Calculated properties

GaSm$_{3}$ (Pm$\bar{3}$m, No. 221) by r²SCAN → interband part of Im ε(ω) at a photon energy of 0.5 eV 13, interband part of Im ε(ω) at a photon energy of 0.75 eV 36, interband part of Im ε(ω) at a photon energy of 1 eV 31, interband part of Im ε(ω) at a photon energy of 1.25 eV 28, interband part of Im ε(ω) at a photon energy of 1.5 eV 37, interband part of Im ε(ω) at a photon energy of 2 eV 28
Al$_{3}$Zn$_{2}$ (C2/m, No. 12) by r²SCAN → interband part of Im ε(ω) at a photon energy of 3 eV 6.8, interband part of Im ε(ω) at a photon energy of 5 eV 1.4
GaMnCu$_{2}$Te$_{4}$ (I$\bar{4}$2m, No. 121) by r2SCAN+SOC → magneto-crystalline anisotropy energy density K$_{MCA}$ 0.23 MJ/m³, magnetic anisotropy energy (MAE) 0.31 meV per magnetic atom, μ₀H_a 2.7 T, hardness parameter κ 2.49, theoretical (BH)_max 9 kJ/m³, total spin magnetisation (μ₀M_spin) 0.22 T
IrCoFe$_{4}$Si$_{2}$ (P$\bar{4}$m2, No. 115) by r²SCAN → saturation magnetisation μ_0M_s 1.33 T, spin polarisation at the Fermi level 10 %
K$_{2}$CaZr(C$_{2}$O$_{4}$)$_{4}$·8H$_{2}$O (I$\bar{4}$, No. 82) by r²SCAN → n$_{o}$ 1.551, index of refraction for c-polarized light 1.549
Ca5SeS4 (C2/m), S on Se's site, in the growth that favours it most by r2SCAN with HSE06 band edges → formation energy at the VBM for charge state 0 -0.05 eV
Mg$_{2}$SrN$_{2}$ (P$\bar{3}$m1, No. 164) by HSEsol → calculated min. direct gap 2.858 eV
VScO$_{4}$ (Cmcm, No. 63) by HSE06 → calculated E$_{gap}$ 4.63 eV; vs lab value: VScO4 (I41/amd): optical gap 3.49 eV (77 K, lowest band of the luminescence excitation spectrum)
CdPt$_{4}$Ba (F$\bar{4}$3m, No. 216) by HSE06 → calculated E$_{gap}$ 0.00 eV
non-crystalline Ge$_{13}$Te$_{14}$Se$_{73}$ by r2SCAN with HSE06's shift (remark: a learned potential made the glass; this method failed a lab check: Tauc gap, between like materials) → calculated Tauc bandgap E$_{g}$ 1.203 eV
RuNiMoW (Pmmm, No. 47) by r²SCAN → DOS at the Fermi level (SOC included) 0.62 per eV per atom
RhRuNbSc (F$\bar{4}$3m, No. 216) by r²SCAN → reflectance dip wavelength 480 nm, reflectance at the dip 48 %